Simulation summary

* TaWCo3Cu (R3m): PBEsol+DMFT (remark: doubtful: the result may owe much to the strain of another method's geometry) electronic heat capacity coefficient γ 31.974 mJ/(mol K²)
* 1T-LiTiS2 (P-3m1): PBEsol+DMFT electronic heat capacity coefficient γ 7.088 mJ/(mol K²)
* Nb2WTiO8 (Cmmm, orthorhombic): PBEsol+DMFT electronic heat capacity coefficient γ 17.30 mJ/(mol K²)
* hexagonal iron monogermanide (FeGe): PBEsol+DMFT electronic heat capacity coefficient γ 49.10 mJ/(mol K²); vs experiment: FeGe (P213): Sommerfeld coefficient = 10.6 mJ/(mol K²) (at low temperatures, from the heat capacity, on single crystals)
* MoMnFeGa (F-43m, cubic): PBEsol+DMFT electronic heat capacity coefficient γ 2.352 mJ/(mol K²)
* ScCo4Zn (F-43m), +1.5% uniaxial strain along [111]: PBEsol+DMFT electronic heat capacity coefficient γ 67.74 mJ/(mol K²)
* LaV2Si2C (P4/mmm), on the lattice of LaMo2Si2C: PBEsol+DMFT electronic heat capacity coefficient γ 15.090 mJ/(mol K²)
* ordered Zr1.25Ti0.75O (Cm, monoclinic): PBEsol+DMFT electronic heat capacity coefficient γ 2.664 mJ/(mol K²)
* WMnFeZn (F-43m, cubic): PBEsol+DMFT electronic heat capacity coefficient γ 25.220 mJ/(mol K²)
* Pd2NiSn4 (R-3m, rhombohedral): PBEsol+DMFT electronic heat capacity coefficient γ 6.958 mJ/(mol K²)
* TaNi2Si2 (Fmmm, orthorhombic): PBEsol+DMFT electronic heat capacity coefficient γ 4.975 mJ/(mol K²)
* Y3Co2Pd (P4/mmm, tetragonal): PBEsol+DMFT electronic heat capacity coefficient γ 26.820 mJ/(mol K²)
* CoPtCu6 (P-6m2, hexagonal), with the lattice vectors of CoPtNi6: PBEsol+DMFT electronic heat capacity coefficient γ 56.296 mJ/(mol K²)
* CoNiZnGe (F-43m), (110) surface, 4.0 Å film: PBEsol+DMFT electronic heat capacity coefficient γ 14.580 mJ/(mol K²)
* VSn4S6Se4 (P3m1, trigonal): PBEsol+DMFT electronic heat capacity coefficient γ 86.03 mJ/(mol K²)
* CsVS2 (C2/c), -2% uniaxial strain along [010]: PBEsol+DMFT electronic heat capacity coefficient γ 29.844 mJ/(mol K²)
* VCo4Ga3 (I4/mmm): PBEsol+DMFT electronic heat capacity coefficient γ 51.800 mJ/(mol K²)
* TiGe (P213, cubic): PBEsol+DMFT electronic heat capacity coefficient γ 5.632 mJ/(mol K²)
* Co4Sb4Te3S (P1): PBEsol+DMFT electronic heat capacity coefficient γ 8.95 mJ/(mol K²)
* Hf2V3Os (R-3m, rhombohedral): PBEsol+DMFT electronic heat capacity coefficient γ 12.894 mJ/(mol K²)
* RhCu3Pd2 (P4/mmm): PBEsol+DMFT electronic heat capacity coefficient γ 21.054 mJ/(mol K²)
* NiAl4Si (P4/mmm, tetragonal): PBEsol+DMFT electronic heat capacity coefficient γ 4.938 mJ/(mol K²)
* ScCo2Zr (Fm-3m): PBEsol+DMFT electronic heat capacity coefficient γ 14.772 mJ/(mol K²)
* TiRhCoCd (F-43m): PBEsol+DMFT electronic heat capacity coefficient γ 2.544 mJ/(mol K²)